{"compound": "PbSe₃", "space_group": "#62", "method": "r2SCAN+rVV10", "n(Pb 6s) per atom summed over filled states": 1.9, "centroid of the occupied Pb 6s PDOS (E_F = 0) [eV]": -8.09, "n(Pb 6p) per atom summed over filled states": 1.6, "n(Se 4p) per atom summed over filled states": 4.2, "centroid of the occupied Se 4p PDOS (E_F = 0) [eV]": -3.55}
{"compound": "Mg₂Rh₅GeSi₂", "space_group": "#127", "method": "r²SCAN", "n(Si 3p) per atom summed over filled states": 2.8, "centroid of the occupied Si 3p PDOS (E_F = 0) [eV]": -4.85}
{"compound": "Mg₂Au₄Sn", "space_group": "#12", "method": "r²SCAN", "unscreened Drude plasma energy [eV]": 5.91, "lowest bare plasma energy over all polarisations [eV]": 5.40, "plasmonic figure of merit −ε′/ε″ at 633 nm": 1.1, "opaque-surface solar absorptance α_sol [%]": 21, "visible light transmittance of a 10 nm film [%]": 19, "width of the hyperbolic region [eV]": 0.00}
{"compound": "LaYSeS", "space_group": "R3m", "method": "r²SCAN", "elastic stiffness constant C11 [GPa]": 132, "elastic stiffness constant C12 [GPa]": 41.8, "elastic stiffness constant C13 [GPa]": 68.1, "elastic stiffness constant C33 [GPa]": 116, "elastic stiffness constant C44 [GPa]": 64.8, "elastic stiffness constant C14 [GPa]": 29.0}
{"compound": "LuCo₃B₂", "space_group": "#191", "method": "r²SCAN", "lightness in the CIE L*a*b* color space": 76, "a*": 4, "CIELAB b*": 5, "C* value in CIELAB color space": 7}
{"compound": "BaBAsS₄", "space_group": "#62", "system": "temp. 300 K", "method": "r2SCAN+rVV10", "phonon thermal conductivity [W m-1 K-1]": 1.8, "isotopically pure lattice thermal conductivity [W m-1 K-1]": 1.8, "lattice thermal conductivity at a grain size of 100 nm [W m-1 K-1]": 1.4, "phononic thermal diffusivity [mm²/s]": 1.3, "ρc_v [MJ/(m³ K)]": 1.42, "heat-capacity-weighted anharmonic linewidth-to-frequency ratio in percent": 2.5}
{"compound": "K₅NpS₆", "space_group": "#12", "method": "HSE06", "calculated lowest direct bandgap [eV]": 1.83, "calculated SOC-corrected band gap [eV]": 1.46, "calculated lowest direct energy gap with spin–orbit effects [eV]": 1.53}
{"compound": "Ba₃Fe₂S₆", "space_group": "#139", "method": "HSE06", "remark": "not the ground state", "average volume per atom [A^3/atom]": 25.8}
{"compound": "TmPtGe2", "space_group": "Immm", "method": "r²SCAN", "real part of the dielectric constant at a wavelength of 633 nm": 6.6, "imaginary part of the dielectric function at 633 nm": 20}
{"compound": "ordered InP₀.₂Sb₀.₈", "space_group": "#160", "method": "HSE06", "formation energy [eV atom⁻¹]": -0.21}
{"compound": "ZrTaNb", "space_group": "#156", "system": "(0001) biaxial strain, ε = -3.6%", "method": "GGA-PBEsol", "mean density of states in a window of roughly ±0.2 eV centred on E_F [states/eV per atom]": 1.237, "mean carrier speed at the Fermi energy [10⁵ m/s]": 3.221, "energy relative to the unstrained structure [meV/atom]": 33.13, "average in-plane normal stress (+ tensile, − compressive) [GPa]": -7.541}
{"compound": "Ru₃Pb/a-SiO₂ stack", "method": "r2SCAN with HSE06 band edges", "remark": "a learned potential made the glass; doubtful", "Schottky barrier Φ_p [eV]": 5.065}
{"compound": "wurtzite InN", "space_group": "P63mc", "system": "+4.5% shear strain between [1-100] and [0001]", "method": "GGA-PBEsol", "energy relative to the unstrained structure [meV/atom]": 4.625, "shear stress [GPa]": 2.141}
{"compound": "PtTe₅", "space_group": "#10", "method": "GGA-PBEsol", "logarithmically averaged phonon energy ħω_log [meV]": 10.0, "defect-free London length λ_L [nm]": 55, "clean-limit coherence length [nm]": 4572, "electron–phonon coupling constant times mean square phonon energy [meV²]": 55}
{"compound": "Ca₄TeSF₄", "space_group": "#65", "system": "+2.4% [010] uniaxial strain, lateral dimensions fixed", "method": "M11-L", "calculated minimum vertical band gap [eV]": 3.168}
{"compound": "Sr₅Ge₂Si", "space_group": "#140", "method": "r²SCAN", "shear modulus of elasticity [GPa]": 22.9, "Young modulus [GPa]": 55.7, "Poisson ratio": 0.22, "volumetric mass density [g cm⁻³]": 3.88, "bulk modulus under hydrostatic loading [GPa]": 32.8, "universal anisotropy index A^U": 0.31}
{"compound": "ScFe6Sn6", "space_group": "P6/mmm", "method": "r²SCAN", "root-mean-square displacement of Sc along one axis at 298 K [Å]": 0.097, "root-mean-square displacement of Fe along one axis at 298 K [Å]": 0.075, "root-mean-square displacement of Sn along one axis at 298 K [Å]": 0.076}
{"compound": "BaSi(PO₄)₂", "space_group": "#12", "system": "Al_Si, in the growth limit that most favours this defect", "method": "r2SCAN with HSE06 band edges", "remark": "further charges may be stable", "defect formation enthalpy with the Fermi energy at midgap [eV]": -1.05}
{"compound": "amorphous Pb29Zn17La10Te44 oxide", "method": "r2SCAN+rVV10", "remark": "a learned potential made the glass", "gravimetric density [g cm⁻³]": 6.431, "Young modulus [GPa]": 40.041, "avg. CN of cations": 4.539, "mean bond distance [Å]": 2.207, "per-atom formation energy [eV atom⁻¹]": -1.512}
{"compound": "YTiO₃", "space_group": "#9", "method": "r2SCAN+U", "remark": "the magnetic order is undecided", "maximum atomic magnetic moment μ_max [μ_B]": 0.66, "spontaneous magnetization [T]": 0.06, "E(lowest non-FM order) − E(FM) [meV per magnetic atom]": 0.0, "experiment": "YTiO3 (Pnma): ordered moment = 0.753 μB (for Ti, 2 K, neutron powder diffraction); YTiO3 (phase not stated): saturation moment per atom = 0.168 μB (single crystal, 4.2 K)"}
{"compound": "Be3CdZn3Se7", "space_group": "R3m", "method": "HSE06", "remark": "doubtful: it includes the strain energy of another functional's geometry", "formation energy [eV atom⁻¹]": -0.81}
{"compound": "P63/mmc MoTe2(0001) on Pnnm OsAs2(010)", "method": "r2SCAN+rVV10 with HSE06 band edges", "valence band step from OsAs₂ to MoTe₂ [eV]": 0.256, "conduction band step from OsAs₂ to MoTe₂ [eV]": 0.210}
{"compound": "CsRb₅H₆", "space_group": "#12", "method": "r2SCAN+rVV10", "Bader partial charge averaged over Cs sites [e]": 0.75, "Bader partial charge averaged over Rb sites [e]": 0.77, "Bader partial charge averaged over H sites [e]": -0.77}
{"compound": "MAB phase Mn₂AlB₂", "system": "neutral V_Mn, Mn-rich conditions", "method": "r²SCAN", "E_f [eV]": 1.91}